formula, space group, system, method, result, measured
zinc-blende ZnS, -, -, PET-OMAD-S (machine-learned potential), arithmetic mean of the Voigt and Reuss shear moduli 33.33 GPa; VRH-averaged elastic modulus E 87.21 GPa; second-order elastic constant C11 102.4 GPa; second-order elastic constant C12 62.40 GPa; second-order elastic constant C44 46.96 GPa; polycrystalline Poisson's ratio ν (Hill average) 0.308, "shear modulus = 31.5 GPa (sphalerite, 298 K), Young's modulus = 74 GPa (polycrystal, standard CVD), C11 = 104.6 GPa (zincblende, 300 K), C12 = 62.7 GPa (zinc blende), C44 = 46.13 GPa (single crystal, 300 K), Poisson's ratio = 0.29 (sphalerite, CVD material)"
MgAgAs-type LuPtSb, -, -, GGA-PBEsol, arithmetic mean of the Voigt and Reuss shear moduli 55.02 GPa; VRH-averaged elastic modulus E 142.5 GPa; second-order elastic constant C11 181.6 GPa; second-order elastic constant C12 83.00 GPa; second-order elastic constant C44 59.20 GPa; polycrystalline Poisson's ratio ν (Hill average) 0.295, -
GaGe, F-43m, -, MACE-MPA-0 (machine-learned potential), arithmetic mean of the Voigt and Reuss shear moduli 9.36 GPa; VRH-averaged elastic modulus E 26.13 GPa; second-order elastic constant C11 47.84 GPa; second-order elastic constant C12 38.49 GPa; second-order elastic constant C44 14.87 GPa, -
C, Fd-3m, at 9 GPa, GGA-PBE, arithmetic mean of the Voigt and Reuss shear moduli 538.9 GPa; VRH-averaged elastic modulus E 1167 GPa; second-order elastic constant C11 1098 GPa; second-order elastic constant C12 150.0 GPa; second-order elastic constant C44 587.3 GPa, "C (cubic, Fd-3m) at ambient pressure: C11 = 1079 GPa (single crystal); C (diamond, Fd-3m) at ambient pressure: shear modulus = 540 GPa (298 K, polycrystalline average), Young's modulus = 1200 GPa (298 K), C12 = 125 GPa (single crystal, 298 K, adiabatic), C44 = 576 GPa (single crystal, 298 K, adiabatic)"
GeSi₃, No. 115, (001) plane strained biaxially by -2.4%, GGA-PBEsol, arithmetic mean of the Voigt and Reuss shear moduli 56.30 GPa; VRH-averaged elastic modulus E 142.0 GPa; second-order elastic constant C11 185.0 GPa; second-order elastic constant C12 42.71 GPa; second-order elastic constant C13 67.01 GPa; second-order elastic constant C33 169.0 GPa, -
rock-salt magnesium sulphide, -, under 15 GPa, PET-OMAD-S (machine-learned potential), arithmetic mean of the Voigt and Reuss shear moduli 84.19 GPa; VRH-averaged elastic modulus E 214.9 GPa; second-order elastic constant C11 310.6 GPa; second-order elastic constant C12 85.03 GPa; second-order elastic constant C44 69.14 GPa; polycrystalline Poisson's ratio ν (Hill average) 0.276, -
B1 yttrium arsenide, -, -, PET-OMat-S (machine-learned potential), arithmetic mean of the Voigt and Reuss shear moduli 48.53 GPa; VRH-averaged elastic modulus E 119.4 GPa; second-order elastic constant C11 173.6 GPa; second-order elastic constant C12 23.72 GPa; second-order elastic constant C44 36.02 GPa; polycrystalline Poisson's ratio ν (Hill average) 0.230, -
Hf₂PtGa, No. 47, -, MACE-MPA-0 (machine-learned potential), arithmetic mean of the Voigt and Reuss shear moduli 46.92 GPa; VRH-averaged elastic modulus E 126.6 GPa; maximum zone-centre vibrational frequency of the computational cell 207.1 cm⁻¹; polycrystalline Poisson's ratio ν (Hill average) 0.349; aggregate compressional wave velocity VP 3.778 km/s; transverse wave speed cT in a polycrystalline solid 1.819 km/s, -
TcSi, P213, -, PET-OMAD-S (machine-learned potential), arithmetic mean of the Voigt and Reuss shear moduli 101.5 GPa; VRH-averaged elastic modulus E 265.4 GPa; second-order elastic constant C11 334.2 GPa; second-order elastic constant C12 176.6 GPa; second-order elastic constant C44 120.3 GPa; polycrystalline Poisson's ratio ν (Hill average) 0.307, -
AlB₂N₂P, No. 119, -, PET-MAD-S 1.6 (machine-learned potential), arithmetic mean of the Voigt and Reuss shear moduli 161.2 GPa; VRH-averaged elastic modulus E 384.1 GPa; second-order elastic constant C11 431.1 GPa; second-order elastic constant C12 28.26 GPa; second-order elastic constant C13 135.2 GPa; second-order elastic constant C33 420.0 GPa, -
TiWN, No. 156, -, MACE-MPA-0 (machine-learned potential), arithmetic mean of the Voigt and Reuss shear moduli 41.48 GPa; VRH-averaged elastic modulus E 116.1 GPa; second-order elastic constant C11 300.9 GPa; second-order elastic constant C12 108.0 GPa; second-order elastic constant C13 136.5 GPa; second-order elastic constant C33 400.9 GPa, -
NbWMo₂, No. 65, -, PET-OMAD-S (machine-learned potential), arithmetic mean of the Voigt and Reuss shear moduli 85.85 GPa; VRH-averaged elastic modulus E 229.9 GPa; polycrystalline Poisson's ratio ν (Hill average) 0.339; aggregate compressional wave velocity VP 5.369 km/s; transverse wave speed cT in a polycrystalline solid 2.650 km/s; elastic-constant Debye temperature TD 352.1 K, -
In₂GaP₃, No. 119, -, PET-OMAD-S (machine-learned potential), arithmetic mean of the Voigt and Reuss shear moduli 34.22 GPa; VRH-averaged elastic modulus E 88.12 GPa; second-order elastic constant C11 122.2 GPa; second-order elastic constant C12 29.97 GPa; second-order elastic constant C13 53.99 GPa; second-order elastic constant C33 102.1 GPa, -
BeHgZnTe3, P3m1, -, PET-OMAD-S (machine-learned potential), arithmetic mean of the Voigt and Reuss shear moduli 17.81 GPa; VRH-averaged elastic modulus E 47.47 GPa; second-order elastic constant C11 71.04 GPa; second-order elastic constant C12 30.97 GPa; second-order elastic constant C13 32.33 GPa; second-order elastic constant C33 96.93 GPa, -
B20 CoSi, P213, -, GGA-PBEsol, arithmetic mean of the Voigt and Reuss shear moduli 128.0 GPa; VRH-averaged elastic modulus E 326.4 GPa; second-order elastic constant C11 407.9 GPa; second-order elastic constant C12 159.1 GPa; second-order elastic constant C44 130.4 GPa; polycrystalline Poisson's ratio ν (Hill average) 0.275, "C11 = 345.3 GPa (single crystal, 300 K), C12 = 131.3 GPa (single crystal, 300 K), C44 = 115.9 GPa (single crystal, 300 K)"
B1 yttrium bismuthide, -, -, PET-OMAD-S (machine-learned potential), arithmetic mean of the Voigt and Reuss shear moduli 33.02 GPa; VRH-averaged elastic modulus E 83.34 GPa; second-order elastic constant C11 144.0 GPa; second-order elastic constant C12 15.53 GPa; second-order elastic constant C44 20.43 GPa; maximum zone-centre vibrational frequency of the computational cell 145.7 cm⁻¹, -
AlB2-type NbB2, P6/mmm, -, PET-OMAD-S (machine-learned potential), arithmetic mean of the Voigt and Reuss shear moduli 184.2 GPa; VRH-averaged elastic modulus E 444.5 GPa; second-order elastic constant C11 523.2 GPa; second-order elastic constant C12 99.27 GPa; second-order elastic constant C13 175.3 GPa; second-order elastic constant C33 344.8 GPa, Young's modulus = 630 GPa
L21 YPd₂In, -, -, PET-OMAD-S (machine-learned potential), arithmetic mean of the Voigt and Reuss shear moduli 30.97 GPa; VRH-averaged elastic modulus E 85.02 GPa; second-order elastic constant C11 140.1 GPa; second-order elastic constant C12 96.66 GPa; second-order elastic constant C44 39.28 GPa; polycrystalline Poisson's ratio ν (Hill average) 0.372, -
scandium arsenide, No. 225, at the lattice parameters of ScS, PET-OMAD-S (machine-learned potential), arithmetic mean of the Voigt and Reuss shear moduli 66.51 GPa; VRH-averaged elastic modulus E 174.9 GPa; second-order elastic constant C11 385.6 GPa; second-order elastic constant C12 43.90 GPa; second-order elastic constant C44 30.99 GPa; polycrystalline Poisson's ratio ν (Hill average) 0.315, -
c-boron phosphide, -, (001) plane strained biaxially by -3%, GGA-PBEsol, arithmetic mean of the Voigt and Reuss shear moduli 172.6 GPa; VRH-averaged elastic modulus E 402.5 GPa; E_strain 26.91 meV per atom; ⟨σ∥⟩ (tension positive) -12.98 GPa; polycrystalline Poisson's ratio ν (Hill average) 0.166, "unstrained BP (F-43m): shear modulus = 136 GPa, Young's modulus = 324 GPa, Poisson's ratio = 0.15 (polycrystal, derived from nanoindentation modulus and X-ray bulk modulus)"
Hf₂VCN₂, No. 156, -, PET-OMat-S (machine-learned potential), arithmetic mean of the Voigt and Reuss shear moduli 158.3 GPa; VRH-averaged elastic modulus E 389.4 GPa; second-order elastic constant C11 450.3 GPa; second-order elastic constant C12 148.1 GPa; second-order elastic constant C13 133.6 GPa; second-order elastic constant C33 430.2 GPa, -
K2S, Fm-3m, -, PET-OMAD-S (machine-learned potential), arithmetic mean of the Voigt and Reuss shear moduli 10.64 GPa; VRH-averaged elastic modulus E 26.96 GPa; second-order elastic constant C11 35.65 GPa; second-order elastic constant C12 11.15 GPa; second-order elastic constant C44 9.68 GPa; maximum zone-centre vibrational frequency of the computational cell 186.3 cm⁻¹, -
cubic mercuric telluride, No. 216, -, GGA-PBEsol, arithmetic mean of the Voigt and Reuss shear moduli 14.26 GPa; VRH-averaged elastic modulus E 38.42 GPa; second-order elastic constant C11 52.55 GPa; second-order elastic constant C12 36.56 GPa; second-order elastic constant C44 21.00 GPa; polycrystalline Poisson's ratio ν (Hill average) 0.347, "shear modulus = 14.6 GPa (290 K, Hill average from single-crystal stiffnesses), Young's modulus = 39.4 GPa (290 K, Hill average from single-crystal stiffnesses), C11 = 53.61 GPa (sphalerite, 300 K), C12 = 38.1 GPa (zincblende, 290 K), C44 = 21.2 GPa (300 K), Poisson's ratio = 0.344 (isotropic average of measured elastic constants)"
Ga₄AlSb₅, No. 160, -, PET-MAD-S 1.6 (machine-learned potential), arithmetic mean of the Voigt and Reuss shear moduli 27.83 GPa; VRH-averaged elastic modulus E 70.27 GPa; second-order elastic constant C11 91.96 GPa; second-order elastic constant C12 30.59 GPa; second-order elastic constant C13 24.92 GPa; second-order elastic constant C33 98.43 GPa, -
GaAl₂N₂As, No. 119, -, PET-MAD-S 1.6 (machine-learned potential), arithmetic mean of the Voigt and Reuss shear moduli 65.27 GPa; VRH-averaged elastic modulus E 169.3 GPa; second-order elastic constant C11 196.3 GPa; second-order elastic constant C12 105.8 GPa; second-order elastic constant C13 111.9 GPa; second-order elastic constant C33 200.0 GPa, -
delta-tungsten mononitride, -, -, PET-OMAD-S (machine-learned potential), arithmetic mean of the Voigt and Reuss shear moduli 119.2 GPa; VRH-averaged elastic modulus E 322.0 GPa; second-order elastic constant C11 556.4 GPa; second-order elastic constant C12 212.5 GPa; second-order elastic constant C13 287.2 GPa; second-order elastic constant C33 573.2 GPa, WN (phase not stated): Young's modulus = 390 GPa (single crystal)
rock-salt ScS, Fm-3m, at 2.5 GPa, PET-OMAD-S (machine-learned potential), arithmetic mean of the Voigt and Reuss shear moduli 61.24 GPa; VRH-averaged elastic modulus E 155.9 GPa; second-order elastic constant C11 294.3 GPa; second-order elastic constant C12 24.30 GPa; second-order elastic constant C44 33.76 GPa; polycrystalline Poisson's ratio ν (Hill average) 0.273, -
zinc-blende ZnSe, -, (110) plane strained biaxially by +3%, GGA-PBEsol, arithmetic mean of the Voigt and Reuss shear moduli 28.29 GPa; VRH-averaged elastic modulus E 72.35 GPa; E_strain 13.52 meV per atom; ⟨σ∥⟩ (tension positive) 3.439 GPa; polycrystalline Poisson's ratio ν (Hill average) 0.279, "unstrained ZnSe (F-43m): shear modulus = 28.9 GPa (polycrystal, ultrasonic pulse-echo overlap), Young's modulus = 69 GPa, Poisson's ratio = 0.29"
chalcopyrite silver aluminium telluride, -, -, GGA-PBEsol, arithmetic mean of the Voigt and Reuss shear moduli 17.59 GPa; VRH-averaged elastic modulus E 47.25 GPa; second-order elastic constant C11 66.19 GPa; second-order elastic constant C12 42.24 GPa; second-order elastic constant C13 42.94 GPa, -
Sr₃MgO₄, No. 221, -, r²SCAN, arithmetic mean of the Voigt and Reuss shear moduli 66.38 GPa; VRH-averaged elastic modulus E 163.6 GPa; polycrystalline Poisson's ratio ν (Hill average) 0.233; aggregate compressional wave velocity VP 6.415 km/s; transverse wave speed cT in a polycrystalline solid 3.787 km/s; elastic-constant Debye temperature TD 498.4 K, -
Bi₆Te₅Se, No. 156, -, PET-OMAD-S+D3(BJ) (machine-learned potential), arithmetic mean of the Voigt and Reuss shear moduli 18.43 GPa; VRH-averaged elastic modulus E 48.57 GPa; second-order elastic constant C11 66.72 GPa; second-order elastic constant C12 24.33 GPa; second-order elastic constant C13 39.66 GPa; second-order elastic constant C33 59.09 GPa, -
2H-silicon carbide, -, (101̄0) plane strained biaxially by -0.5%, GGA-PBEsol, arithmetic mean of the Voigt and Reuss shear moduli 186.5 GPa; VRH-averaged elastic modulus E 440.1 GPa; E_strain 0.958 meV per atom; ⟨σ∥⟩ (tension positive) -2.810 GPa; polycrystalline Poisson's ratio ν (Hill average) 0.180, "unstrained SiC (phase not stated): Young's modulus = 400 GPa (fiber), Poisson's ratio = 0.19 (ceramic, sintered); unstrained SiC (α, P63mc): shear modulus = 191 GPa (ceramic, extrapolated to zero porosity)"